Simulation summary

crystal	symmetry	system	method	remark	result	expt.
(100)-oriented Ti2TaAl9 surface	C2/m, #12	13.7 Å film	DFT (PBEsol)	-	E_surf 1.73 J m-2	-
M'-type lutetium tantalate	-	Ta self-interstitial	DD-RSH-CAM	-	transition level (4+/5+) above E_v 3.72 eV; transition level (4+/5+) below E_c 3.23 eV; transition level (3+/4+) above E_v 3.80 eV; transition level (3+/4+) below E_c 3.16 eV; triple donor level (2+/3+) above E_v 4.33 eV; triple donor level (2+/3+) below E_c 2.62 eV	-
AgCuIn2Te4	I-4	(001) surface, ending in half a plane of Te over CuIn, from the bulk band edges	r²SCAN+rVV10	-	conduction band minimum below the vacuum level 4.12 eV	-
Na8UO6	R-3	at 300 K	r²SCAN+rVV10	-	lattice thermal conductivity 4.2 W/(m·K); isotopically pure κ_ph 4.2 W/(m·K); polycrystalline lattice thermal conductivity (100 nm grain size) 2.8 W/(m·K); phonon thermal diffusivity 2.0 mm²/s; C_V per unit volume 2.12 MJ/(m³ K); heat-capacity-weighted anharmonic linewidth-to-frequency ratio in percent 2.7	-
Hf2Co6B	-	(111)-oriented film, about 9 Å thick (on the ordered crystal's own axes)	HSE06 hybrid DFT	-	net magnetic moment μ 0.74 μ_B/atom	-
YScSn2	Pmc21, #26	-	r2SCAN meta-GGA	-	volume 25.7 Å3/atom	-
non-crystalline Ge15Sb35Se50 (at.%)	-	-	r²SCAN+rVV10	a learned potential made the glass; its conductivities tend to be high	κ_min (Cahill-Pohl, 300 K) 0.29 W/(m·K); Cahill–Pohl κ_min in the high-temperature limit 0.29 W/(m·K); longitudinal sound velocity 2.43 km/s; v_T 1.32 km/s	-
film of cubic ScPdSb(110) on cubic CdTe(110)	-	-	r²SCAN+rVV10	-	work of separation 1.43 J m-2; shortest nearest-neighbor distance across the interface 2.76 Å; interface dipole 0.0348 eV	-
Bi3(TeO6)(BO3)	P63, #173	-	r2SCAN meta-GGA	-	volume 14.1 Å3/atom	volume = 13.97 Å³/atom (293 K, diffraction)
Cs2LiAgCl4	P4mm, #99	-	r²SCAN+rVV10	-	m_e* 0.43 mₑ	-
BaNiSb2	Cmcm, #63	-	r²SCAN+rVV10	-	ε′(633 nm) -2.2; ε″(633 nm) 13	-
wurtz-kesterite copper zinc silicon sulfide	-	+2.4% biaxial strain in the (100) plane	DFT (PBEsol)	without LO-TO splitting	highest-frequency Γ mode without LO–TO splitting 488 cm^-1	-